Computed values

Calculations on InSbSe6Si2 [#146] with rev-vdW-DF2 yield a computed smallest valence-to-conduction band separation at the same k-point of 1.35 eV.

As measured, TiSi2 (Fddd) has a volume of 14.14 Å³/atom (diffraction). With PET-OMat-S (machine-learned potential), we obtain for C54 TiSi2 [Fddd] a cell volume per atom of 14 Å3/atom.

With DFT (PBEsol), we obtain for Zr3TiC4 [Pm-3m] a DOS within ~0.4 eV of E_F of 0.166 states/eV per atom, an arithmetic mean of the Voigt and Reuss shear moduli of 171.1 GPa, a Hill Young's modulus E_H of 414.2 GPa, a maximum phonon frequency at Γ (simulation cell) of 571.6 cm⁻¹, a formation energy referenced to the Fm-3m phases of ZrC and TiC of 69.06 meV/atom and a Poisson's ratio (Hill) of 0.211.

Calculations on Al7CTi2 [#166] with r2SCAN meta-GGA yield a theoretical density of 3.19 g/cc, an energy above the convex hull of competing phases of 134 meV/atom, an atomization energy per atom of 4.48 eV per atom and a DOS at the Fermi level of 0.46 per eV per atom.

Calculations on delafossite CuO2Y [#166] with r2SCAN+rVV10 yield a theoretical density of 5.05 g/cc, an energy above the convex hull of competing phases of 39 meV/atom and an atomization energy per atom of 6.16 eV per atom.

Calculations on BiCsSe2 [#15] with r2SCAN+rVV10 yield a mass of selenium liberated in step 1 relative to initial sample mass of 15.8 %.

Calculations on HfN2Ti [#166] with r2SCAN meta-GGA yield a formation energy of -2.0 eV per atom.

With r2SCAN+rVV10, we obtain for rubidium tribromide (RbBr3) [#123] a theoretical density of 3.33 g/cc, an energy above the convex hull of competing phases of 77 meV/atom and an atomization energy per atom of 2.30 eV per atom.

Calculations on v_Te^{0} (next to 3 Mo) in MoTe4W [#187] (24-atom cell) with DFT-LDA yield a computed energy separation between the highest filled and lowest empty states of 0.130 eV.

With r2SCAN meta-GGA, we obtain for Al2GaP3 [#119] a computed electronic band gap of 1.9 eV.

With DFT (PBEsol), we obtain for calcium hexafluorosilicate (CaSiF6) [#225] a m_e* of 0.62 m_0.

Calculations on palladium phosphide sulfide (PdPS) [#14] with r2SCAN meta-GGA yield an ion-clamped dielectric constant of 14.90, a minimum optical phonon frequency at q = 0 of 65 cm⁻¹, a maximum phonon frequency ω_max at Γ (with NAC) of 488 cm⁻¹ and a reciprocal effective permittivity for polarons (1/ε∞ − 1/ε0) of 0.0063.